Computed values

## V₂SrBa₂O₈ (P-3)
PBE results
density: 3.67 g/cm³
energy above competing phases: 78 meV/atom
cohesive energy: 5.97 eV/atom

## cubic ReO₃, -0.75% uniaxial strain along [110]
PBEsol results
volume: 13.1 Å³/atom
experimental value: unstrained ReO3 (Pm-3m): volume 13.02 Å³/atom (diffraction)

## Zr2GeSiO8 (P3), -0.75% uniaxial strain along [11-20]
HSE06@PBE results
calculated smallest direct gap: 6.297 eV

## TiNbCCl2 (P3m1), wavelength: 633, thickness: 10
r2SCAN, from the optical spectrum results
plasma energy of the free electrons: 3.83 eV

## SrSiF₆ (R-3m)
HSE06 results
calculated band gap: 10.07 eV

## otavite (CdCO3) (R-3c)
PBE+D3(BJ) results
volume: 11.8 Å³/atom
experimental value: volume 11.39 Å³/atom (diffraction)

## half-Heusler ZnLiP, at 12 GPa
LDA results
volume: 13.0 Å³/atom
experimental value: ZnLiP (F-43m) at ambient pressure: volume 16.08 Å³/atom (diffraction)

## CrO2 (I-42d)
r2SCAN results
density: 2.77 g/cm³
energy above competing phases: 251 meV/atom
cohesive energy: 4.99 eV/atom
experimental value: CrO2 (P42/mnm): density 4.9 g/cm³, cohesive energy 5.16 eV per atom

## NaRbO (P4/nmm)
r2SCAN results
density: 3.88 g/cm³
energy above competing phases: -6 meV/atom
cohesive energy: 2.77 eV/atom

## NbFeTe₃ (P2₁/m), 2D sheet, 2 layers
PBE+D3(BJ) results
cleavage energy: 0.58 J/m2

## Ca2SiP4 (I-42d)
DD-r2SCANH results
calculated band gap: 1.44 eV

## Nb2AsP (Pc), -0.5% uniaxial strain along [100]
PET-OMAD-S (machine-learned potential) results
volume: 16.4 Å³/atom